Compound & Space group & Theory & Result & measured \\
\hline
AgMoHf & No. 129 & DFT (r2SCAN) & hafnium electric field gradient (V$_{zz}$) 11.3 ×10²¹ V/m²; EFG asymmetry parameter η at the Hf site 0.00; Hf NQCC (absolute value) 920 MHz; position of the highest-frequency peak in the hafnium NQR spectrum 197 MHz; molybdenum electric field gradient (V$_{zz}$) 0.84 ×10²¹ V/m²; EFG asymmetry parameter η at the Mo site 0.00 & - \\
Pd$_2$CaP$_2$ & No. 123 & PET-OMat-S (machine-learned potential) & elastic stiffness coefficient c$_{44}$ 22.96 GPa; Poisson's ratio (Hill) 0.338; v$_L$ (polycrystal) 4.936 km/s; shear sound speed (polycrystalline) 2.442 km/s; θ$_D$ from elastic constants 316.4 K & Pd2CaP2 (I4/mmm): Debye temperature 278 K (single crystal, calorimetric, relaxation calorimetry) \\